Computed values

| crystal | space group | system | theory | calculated smallest direct gap [eV] | expt. |
|---|---|---|---|---|---|
| berndtite (SnS₂) | P3̄m1 | at 1.5 GPa | r2SCAN+D3(BJ) | 2.320 | SnS2 (P-3m1) at ambient pressure: smallest direct gap 2.88 eV (optical measurement) |